Computed values

Boltzmann equation in r2SCAN, with Al's mass set to 92.3 predicts that AgAlTe2 (silver aluminum ditelluride) (I-42d) (temperature: 300, grain: 50, mass of: Al, mass: 92.3) has an average lattice thermal conductivity at 300 K for a grain size of 50 nm (BTE, r2SCAN, atomic mass of one element modified) of 0.81 W/(m·K).
TM gives Mo2RhNi (Pmmm) a mean atomic volume of 13.7 Å^3/atom.
RS-DDH predicts that monoclinic lanthanum orthotantalate (P2_1/c) has a calculated widest gap in the density of states around E_F of 5.501 eV and a calculated electronic gap between occupied and empty levels of 5.501 eV.
DFT (r2SCAN) predicts that Na2TeO3 (sodium tellurate(IV)) (P2_1/c) has a hole band mass in a direction inclined at 4° to [100] of 0.96 m0, a m*_h,b of 1.4 m0 and a hole effective mass at 4° from the normal to the ab plane of 1.5 m0.
DFT (PBEsol) predicts that Ga2SiO5 (Pnma) has a mean atomic volume of 11.3 Å^3/atom.
WC gives InS (Pnnm) (+1% uniaxial strain along [001]) a calculated minimum direct band gap of 1.677 eV. When unstrained InS (Pnnm) is measured, the smallest direct gap is 2.44 eV (single crystal, 300 K, optical measurements).
r2SCAN+rVV10 shifted to the HSE06 gap predicts that the cesium gadolinium magnesium telluride CsGdMgTe3 (Cmcm) has a calculated absorption edge offset above E_g of 0.26 eV, a direct absorption onset at α = 10 μm⁻¹ of 2.90 eV, an optical absorption coefficient for vertical transitions at a wavelength of 589 nm of 0.00 per μm and an ideal solar cell efficiency η (thickness L = 0.5 μm, direct absorption) of 9.0 %.
DFT (PBEsol) gives intermetallic Mg3Zr2 (R-3m) (+3% equibiaxial strain in (0001), other strain components zero) a N(E) within ~0.2 eV of E_F of 0.716 states/eV per atom, an elastic strain energy of 15.14 meV per atom and a mean in-plane stress (negative in compression) of 3.528 GPa.